First-principles data

Formula, Space group, System, Method, Remark, Result, measured
Ba4GeP4, P-43n, -, r²SCAN+rVV10, -, elastic constant (C11) 88.7 GPa; elastic constant (C12) 22.8 GPa; elastic constant (C44) 18.3 GPa, -
tetragonal BaSc2O2, No. 139, -, r²SCAN+rVV10, -, net magnetic moment 0.0 μB per atom, -
orthorhombic Ba2NiIrIn4, No. 38, -, DFT-r2SCAN, -, formation energy -0.4 eV per atom, -
C20H16N2O2, P-1, -, r²SCAN+rVV10, -, volume 9 Å³ per atom, "volume 9.71 Å³/atom (100 K, diffraction)"
orthorhombic CuAg7Ge, No. 44, -, DFT-PBEsol, -, density of states within about 0.4 eV of the Fermi level 0.278 states/eV per atom; shear modulus (Hill average) 28.64 GPa; Young's modulus (Hill average) 79.47 GPa; highest zone-centre vibration of the computed cell 165.7 cm⁻¹; energy of mixing from Cu8Ge and Ag8Ge in the I4/mmm structure 37.63 meV/atom; Poisson's ratio (Hill average) 0.388, -
trigonal Rb3Na2UF9, No. 164, -, DFT-HSE06, -, sizes of the largest moments within atomic spheres (U) 1.66 μB, -
tetragonal La2NbIr3Ge4, No. 115, -, DFT-r2SCAN, -, "electrons per atom (filled shells, La 5d) 2.1; band centre from the Fermi level (filled shells, La 5d) -2.79 eV; electrons per atom (filled shells, La 4f) 0.2; band centre from the Fermi level (filled shells, La 4f) -1.72 eV; electrons per atom (filled shells, Nb 4d) 4.2; band centre from the Fermi level (filled shells, Nb 4d) -2.22 eV", -
cubic Ga4AsP3, No. 215, point defect As(Ga), r²SCAN with HSE06 band edges, -, emission width at 300 K (hole capture at charge 0) 0.22 eV, -
columbite-type magnesium metavanadate, -, vanadium antisite on the magnesium site, DD-RSH-CAM, -, transition level above valence band (+3/+2) 1.39 eV; transition level below conduction band (+3/+2) 3.09 eV; transition level above valence band (+2/+1) 2.04 eV; transition level below conduction band (+2/+1) 2.44 eV; transition level above valence band (+1/-1) 2.18 eV; transition level below conduction band (+1/-1) 2.30 eV, -
monoclinic BaAgBiSe3, No. 11, at 300 K, r²SCAN+rVV10, -, lattice thermal conductivity 0.93 W/(m K); isotopically pure lattice thermal conductivity 0.93 W/(m K); lattice thermal conductivity in 100 nm grains 0.70 W/(m K); lattice thermal diffusivity 0.66 mm²/s; isochoric heat capacity 1.42 MJ/(m³ K); heat capacity weighted anharmonic linewidth percent of frequency 5.9, -
tetragonal Sr2CaBr6, No. 136, -, r²SCAN+rVV10, -, quadrupole coupling size (Ca) 0.564 MHz; highest NQR line (Ca) 0.118 MHz, -
amorphous Ga55In23Zn22 oxide, -, -, r²SCAN+rVV10, a learned potential made the glass; this method failed its lab check; its conductivities tend to be low, Allen-Feldman thermal conductivity (600 K) 0.897 W/(m K), -
orthorhombic ZnAlON, No. 26, point defect Li(Zn), DD-RSH-CAM, further charges may be stable, transition level above valence band (0/-1) 1.81 eV; transition level below conduction band (0/-1) 2.65 eV, -
cubic TaMnFeCo, No. 216, -, DFT-r2SCAN, -, magnetisation 1.14 T; spin polarisation at Fermi level 76 %, -
baddeleyite-type TiO2, P21/c, "interstitial Li, in the growth that favours it most", r²SCAN with HSE06 band edges, further charges may be stable, formation energy with Fermi level at valence band top (charge +1) -1.35 eV, -
hexagonal Cd3SeTe2, No. 186, -, DFT-HSE06, doubtful: it includes the strain energy of another functional's geometry, formation energy -0.6 eV per atom, -
Sc4Pd2CuAu, R-3m, -, DFT-r2SCAN, -, resistivity times mean free path along worst axis 9.99 ×10⁻¹⁶ Ω m², -
orthorhombic BaZnS2, No. 62, -, r²SCAN+rVV10, -, "rms displacement at 298 K (Ba, a) 0.139 Å; rms displacement at 298 K (Ba, b) 0.086 Å; rms displacement at 298 K (Ba, c) 0.100 Å; rms displacement at 298 K (Zn, a) 0.110 Å; rms displacement at 298 K (Zn, b) 0.100 Å; rms displacement at 298 K (Zn, c) 0.099 Å", -
LiCaTa2O6F, Imma, -, DFT-r2SCAN, -, calculated least direct gap 4.59 eV; calculated band gap with spin-orbit coupling 4.18 eV, -
tetragonal ScIr2Si2, No. 129, -, DFT-r2SCAN, -, permittivity at 633 nm (ε1) 1.7; permittivity at 633 nm (ε2) 17, -
BaTeF6, P21, -, r²SCAN+rVV10, -, calculated least direct gap 5.17 eV, -
C8H13NO6, P21, -, r²SCAN+rVV10, -, energy above hull 340 meV/atom; cohesive energy 4.45 eV/atom; density 1.68 g/cm³, -
rhombohedral Sr12RhAu6, No. 148, -, DFT-r2SCAN, -, field gradient Vzz (Rh) -2.44 ×10²¹ V/m²; field gradient's asymmetry (Rh) 0.00, -
monoclinic Gd2Ge2O7 (gadolinium pyrogermanate), No. 12, "(110) facet, 11.1 Å film", r²SCAN+SOC, -, net magnetic moment 1.3 μB per atom, -
triclinic Ca8Al3, No. 2, "(1-10) facet, outermost layer Ca, subsurface Ca and 2 Al", DFT-r2SCAN, -, work function 2.9 eV, -
orthorhombic La2Pd2Si, No. 71, -, DFT-r2SCAN, -, "electrons per atom (filled shells, La 5d) 2.1; band centre from the Fermi level (filled shells, La 5d) -2.50 eV; electrons per atom (filled shells, La 4f) 0.2; band centre from the Fermi level (filled shells, La 4f) -2.07 eV; electrons per atom (filled shells, Pd 4d) 9.2; band centre from the Fermi level (filled shells, Pd 4d) -3.61 eV", -
MgIn2Se4, Fd-3m, -, r²SCAN+rVV10, -, density 5.26 g/cm³; energy above competing phases 10 meV/atom; cohesive energy 3.47 eV/atom, -
monoclinic Ba6Pt2CuBr3, No. 12, -, r²SCAN+rVV10, -, mean Bader basin volume (Ba) 30.4 Å³; mean Bader basin volume (Pt) 41.2 Å³; mean Bader basin volume (Cu) 37.8 Å³; mean Bader basin volume (Br) 42.3 Å³, -
trigonal BaAg2MgV2O8, No. 147, "point defect F(O), site 2d at 1/3 2/3 0.98", r²SCAN with HSE06 band edges, further charges may be stable, unpaired electrons (charge +1) 0.00; unpaired electrons (charge 0) 1, -
hexagonal LiTaO2, No. 194, "(10-10) facet, outermost layer Ta (out of TaO2), subsurface 2 O (out of TaO2) and 2 Li", DFT-r2SCAN, -, work function 3.5 eV, -
orthorhombic Fe3RhIr2, No. 65, -, DFT-r2SCAN, -, log moment slope with log volume 0.42; hydrostatic bulk modulus 243 GPa, -
monoclinic Sr6SSe3Te2, No. 12, -, PET-OMAD-S (machine-learned potential), -, volume 31 Å³ per atom, -